We ran HSE06 on vaterite-type DyBO$_{3}$ (C2/c, monoclinic) (remark: 4f levels left out) and found that its theoretical band gap is 7.25 eV. We ran HSE06 on monoclinic AgCdGaTe$_{3}$ (Cm, monoclinic) and found that its theoretical band gap is 0.71 eV. When monoclinic C$_{6}$H$_{14}$F$_{2}$MoN$_{2}$O$_{4}$ (C2/c, monoclinic) is calculated with HSE06, the theoretical band gap is 4.36 eV. When tetragonal Ca$_{2}$Cu$_{4}$Sn$_{3}$Ge (P$\bar{4}$m2, tetragonal) is calculated with HSE06, the theoretical band gap is 0.00 eV. When InAl4N5 (Imm2) is calculated with PBEsol, the theoretical band gap is 2.15 eV. Experimentally, Al0.8In0.2N (alloy, P63mc) has a band gap of 4.44 eV (film, in the basal plane, 300 K, spectroscopic ellipsometry). We ran HSE06 on monoclinic Cs$_{2}$Ga$_{2}$As$_{2}$O (C2/m, monoclinic) and found that its theoretical band gap is 1.66 eV. We ran PBEsol on tetragonal YScGe (I4/mmm, tetragonal) (lattice fixed to that of YNbGe) and found that its theoretical band gap is 0.00 eV. When monoclinic CrNbS$_{5}$ (P2$_{1}$/m, monoclinic) is calculated with HSE06, the theoretical band gap is 0.00 eV. When rhombohedral CaMnC$_{2}$O$_{6}$ (R$\bar{3}$, rhombohedral) is calculated with DD-RSH-CAM, the theoretical band gap is 8.55 eV. We ran HSE12 on Pd5In2Cu (I4/mmm) and found that its theoretical band gap is 0.00 eV. When orthorhombic Rb$_{2}$AgF$_{3}$ (Immm, orthorhombic) is calculated with HSE06, the theoretical band gap is 4.10 eV. We ran r2SCAN on rhombohedral Th$_{4}$CSe$_{3}$ (R$\bar{3}$m, rhombohedral) and found that its theoretical band gap is 0.00 eV.